1. LaCuPCl (space group R-3m, rhombohedral): r2SCAN+rVV10 shifted to the HSE06 gap refractive index at long wavelengths 2.96, electronic permittivity 8.78, refractive index at 589 nm 3.76, birefringence at long wavelengths 0.068, birefringence at 589 nm 0.041, onset of direct absorption at 1 per μm 1.80 eV
2. BiMn2PaO8 (space group I-4m2): r2SCAN+U shifted to the HSE06 gap refractive index at long wavelengths 2.48, electronic permittivity 6.14, refractive index at 589 nm 2.82, birefringence at long wavelengths 0.150, birefringence at 589 nm 0.098, onset of direct absorption at 1 per μm 2.15 eV
3. PdSi3P4 (space group I-42m, tetragonal): r2SCAN shifted to the HSE06 gap refractive index at long wavelengths 3.84, electronic permittivity 14.7, refractive index at 589 nm 4.81, birefringence at long wavelengths 0.168, birefringence at 589 nm 0.571, onset of direct absorption at 1 per μm 1.46 eV
4. Cu2Mg(PO4)2 (space group P1, triclinic): r2SCAN shifted to the HSE06 gap refractive index at long wavelengths 1.74, electronic permittivity 3.04, refractive index at 589 nm 1.78, birefringence at long wavelengths 0.122, birefringence at 589 nm 0.144, Abbe number 28
5. C10H8N4O2 (space group P-1): r2SCAN+rVV10 shifted to the HSE06 gap refractive index at long wavelengths 1.89, electronic permittivity 3.57, refractive index at 589 nm 2.03, birefringence at long wavelengths 0.476, birefringence at 589 nm 0.707, onset of direct absorption at 1 per μm 2.92 eV
6. CsPuSn2Br8 (space group P-1, triclinic): r2SCAN+rVV10 shifted to the HSE06 gap refractive index at long wavelengths 1.91, electronic permittivity 3.64, refractive index at 589 nm 1.96, birefringence at long wavelengths 0.103, birefringence at 589 nm 0.119, Abbe number 24
7. Li2SO4·H2O (space group P2_1, monoclinic): r2SCAN shifted to the HSE06 gap refractive index at long wavelengths 1.50, electronic permittivity 2.25, refractive index at 589 nm 1.51, birefringence at long wavelengths 0.018, birefringence at 589 nm 0.019, Abbe number 88; vs measured: refractive index 1.487 (powder, at 589 nm, greatest principal value, grain immersion in white light), size of the birefringence 0.024 (single crystal, at 1064 nm)
8. Sc(BH4)3 (space group Fm-3c): r2SCAN shifted to the HSE06 gap refractive index at long wavelengths 1.75, electronic permittivity 3.06, refractive index at 589 nm 1.79, Abbe number 24, onset of direct absorption at 1 per μm 4.93 eV, theoretical onset above band gap 0.00 eV
9. K2TlRuCl6 (space group P-1, triclinic): r2SCAN+rVV10 shifted to the HSE06 gap refractive index at long wavelengths 1.92, electronic permittivity 3.69, refractive index at 589 nm 2.04, birefringence at long wavelengths 0.064, birefringence at 589 nm 0.088, onset of direct absorption at 1 per μm 2.13 eV
10. KMo2O2(PO4)(P2O7) (space group C2/c, monoclinic): r2SCAN+U shifted to the HSE06 gap refractive index at long wavelengths 1.76, electronic permittivity 3.09, refractive index at 589 nm 1.79, birefringence at long wavelengths 0.103, birefringence at 589 nm 0.109, Abbe number 30
11. GeTe2O6 (space group C2/c, monoclinic): r2SCAN shifted to the HSE06 gap refractive index at long wavelengths 1.73, electronic permittivity 2.98, refractive index at 589 nm 1.76, birefringence at long wavelengths 0.151, birefringence at 589 nm 0.165, Abbe number 28
12. titanium tetrafluoride (space group C2/c, monoclinic): r2SCAN+rVV10 shifted to the HSE06 gap refractive index at long wavelengths 1.61, electronic permittivity 2.60, refractive index at 589 nm 1.63, birefringence at long wavelengths 0.075, birefringence at 589 nm 0.079, Abbe number 48
13. CsKSiSeS2 (space group C2/m, monoclinic): r2SCAN+rVV10 shifted to the HSE06 gap refractive index at long wavelengths 1.95, electronic permittivity 3.81, refractive index at 589 nm 2.01, birefringence at long wavelengths 0.130, birefringence at 589 nm 0.156, Abbe number 22
14. GaSe2 (space group P-1): r2SCAN+rVV10 shifted to the HSE06 gap refractive index at long wavelengths 2.53, electronic permittivity 6.43, refractive index at 589 nm 2.73, birefringence at long wavelengths 0.246, birefringence at 589 nm 0.288, onset of direct absorption at 1 per μm 1.76 eV
15. cesium bismuthide (space group Fm-3m, cubic): r2SCAN shifted to the HSE06 gap + SOC refractive index at long wavelengths 2.91, electronic permittivity 8.49, refractive index at 589 nm 3.50, onset of direct absorption at 1 per μm 1.05 eV, theoretical onset above band gap 0.46 eV, onset of direct absorption at 10 per μm 1.49 eV
16. CaCrP2O7 (space group P-1, triclinic): r2SCAN+U shifted to the HSE06 gap refractive index at long wavelengths 1.66, electronic permittivity 2.76, refractive index at 589 nm 1.68, birefringence at long wavelengths 0.031, birefringence at 589 nm 0.032, Abbe number 70
17. Rb2HgF6 (space group Fm-3m, cubic): r2SCAN shifted to the HSE06 gap refractive index at long wavelengths 1.73, electronic permittivity 2.99, refractive index at 589 nm 1.85, onset of direct absorption at 1 per μm 2.52 eV, theoretical onset above band gap 0.10 eV, onset of direct absorption at 10 per μm 2.72 eV
18. Na6CdF8 (space group Fm-3m, cubic): r2SCAN shifted to the HSE06 gap refractive index at long wavelengths 1.36, electronic permittivity 1.86, refractive index at 589 nm 1.37, Abbe number 84, onset of direct absorption at 1 per μm 7.74 eV, theoretical onset above band gap 0.90 eV
19. BaAgTaS4 (space group P2_1/m, monoclinic): r2SCAN+rVV10 shifted to the HSE06 gap refractive index at long wavelengths 2.43, electronic permittivity 5.89, refractive index at 589 nm 2.60, birefringence at long wavelengths 0.125, birefringence at 589 nm 0.157, Abbe number 9.6
20. Na3NiH5 (space group Cmcm, orthorhombic): r2SCAN shifted to the HSE06 gap refractive index at long wavelengths 2.08, electronic permittivity 4.32, refractive index at 589 nm 2.52, birefringence at long wavelengths 0.194, birefringence at 589 nm 0.830, onset of direct absorption at 1 per μm 2.12 eV
21. Ra2PoO (space group P4/nmm, tetragonal): r2SCAN+rVV10 shifted to the HSE06 gap refractive index at long wavelengths 2.32, electronic permittivity 5.37, refractive index at 589 nm 2.51, birefringence at long wavelengths 0.070, birefringence at 589 nm 0.123, onset of direct absorption at 1 per μm 2.61 eV
22. Cs2AgPtO4 (space group Amm2, orthorhombic): r2SCAN shifted to the HSE06 gap refractive index at long wavelengths 2.04, electronic permittivity 4.16, refractive index at 589 nm 3.46, birefringence at long wavelengths 0.691, birefringence at 589 nm 3.420, onset of direct absorption at 1 per μm 1.41 eV
23. C13H19F2NO5 (space group P-1, triclinic): r2SCAN+rVV10 shifted to the HSE06 gap refractive index at long wavelengths 1.60, electronic permittivity 2.57, refractive index at 589 nm 1.63, birefringence at long wavelengths 0.238, birefringence at 589 nm 0.283, Abbe number 26
24. lithium neodymium tetraphosphate (space group C2/c, monoclinic): r2SCAN shifted to the HSE06 gap refractive index at long wavelengths 1.60, electronic permittivity 2.57, refractive index at 589 nm 1.62, birefringence at long wavelengths 0.028, birefringence at 589 nm 0.029, Abbe number 79; vs measured: refractive index 1.585 (at 589 nm)